Computed values

Compound; Space group; Case; Theory; Result; experimental value
Cu₂PdSc₆; No. 71; -; r2SCAN; "E above hull 49 meV per atom; atomisation energy per atom 4.31 eV/atom; Fermi-level density of states 0.86 per eV per atom; band value of the electronic specific heat coefficient 18.18 mJ/(mol K²); density 4.68 g/cm³"; -
B1 GaN; -; -; r2SCAN; "directionally averaged linear coefficient of thermal expansion (CTE) at room temperature 11.66 10⁻⁶/K; Grüneisen constant γ at room temperature 2.458; isobaric heat capacity at room temperature 40.48 J/(mol K); standard entropy at 298.15 K 38.36 J/(mol K)"; "GaN (P63mc): heat capacity = 35.16 J/(mol K) (300 K, handbook value), standard entropy = 36.5 J/(mol K) (powder, 298 K, heat-capacity calorimetry); GaN (hexagonal, P63mc): linear thermal expansion coefficient = 5.59 10⁻⁶/K (used for in-plane mismatch)"
Ga₃NiMg₂; No. 25; on the lattice of Mg2PdGa3; PBEsol+DMFT; electronic specific heat coefficient Cel/T 7.410 mJ/(mol K²); -
Bi₂Au₂Mg₅; No. 64; -; r2SCAN; "E above hull 68 meV per atom; atomisation energy per atom 2.60 eV/atom; Fermi-level density of states 0.32 per eV per atom; band value of the electronic specific heat coefficient 6.84 mJ/(mol K²); density 7.53 g/cm³; SOC-corrected formation energy -0.389 eV/atom"; -
C15 Fe₂Hf; No. 227; -; r2SCAN; "E above hull 0.0 meV per atom; atomisation energy per atom 5.49 eV/atom; Fermi-level density of states 0.47 per eV per atom; band value of the electronic specific heat coefficient 3.33 mJ/(mol K²); density 11.09 g/cm³; SOC-corrected formation energy -0.261 eV/atom"; -
TiZrO₂; No. 150; -; PBEsol+DMFT; electronic specific heat coefficient Cel/T 0.824 mJ/(mol K²); -
beta-MoB2; R-3m; -; r2SCAN; "V(300 K) 9.21 Å³ per atom; ρ(300 K) 7.07 g/cm³; bulk modulus without zero-point or thermal effects 309 GPa; bulk modulus at 0 K 301 GPa; bulk modulus at room temperature 299 GPa; isobaric heat capacity at room temperature 48.9 J/(mol K)"; "density = 7.12 g/cm³ (rhomb), bulk modulus = 299 GPa (powder, synchrotron XRD in a diamond anvil cell); MoB2 (P6/mmm): volume = 8.36 Å³/atom (diffraction)"
Zn₂CuRu; No. 123; -; r2SCAN; "E above hull 0.0 meV per atom; atomisation energy per atom 3.42 eV/atom; Fermi-level density of states 0.36 per eV per atom; band value of the electronic specific heat coefficient 3.40 mJ/(mol K²); density 9.51 g/cm³"; -
Pt2RhTe6; C2/m; -; r²SCAN+rVV10; "E above hull 56 meV per atom; atomisation energy per atom 4.08 eV/atom; Fermi-level density of states 0.35 per eV per atom; band value of the electronic specific heat coefficient 7.47 mJ/(mol K²); density 8.68 g/cm³; SOC-corrected formation energy -0.396 eV/atom"; -
MnU; No. 227; -; r²SCAN, quasi-harmonic to first order, at constant pressure, with the electrons' part, if any; r2SCAN-calculated heat capacity Cp at room temperature 50.2 J/(mol K); -
NiNTe; No. 14; -; r²SCAN+rVV10; "E above hull 102 meV per atom; atomisation energy per atom 4.12 eV/atom; Fermi-level density of states 0.46 per eV per atom; band value of the electronic specific heat coefficient 3.21 mJ/(mol K²); density 5.07 g/cm³; SOC-corrected formation energy -0.048 eV/atom"; -
MoBaO₄; No. 11; -; r2SCAN; "wavenumber of the lowest-lying optical phonon at the Brillouin zone centre (negative if imaginary) 48.09 cm⁻¹; directionally averaged linear coefficient of thermal expansion (CTE) at room temperature 15.05 10⁻⁶/K; Grüneisen constant γ at room temperature 0.746; isobaric heat capacity at room temperature 117.30 J/(mol K); standard entropy at 298.15 K 157.92 J/(mol K)"; MoBaO4 (I41/a): linear thermal expansion coefficient = 8.53 10⁻⁶/K (powder, 298 to 1273 K, high-temperature X-ray diffraction), heat capacity = 114.7 J/(mol K) (298 K), standard entropy = 144.3 J/(mol K) (298 K)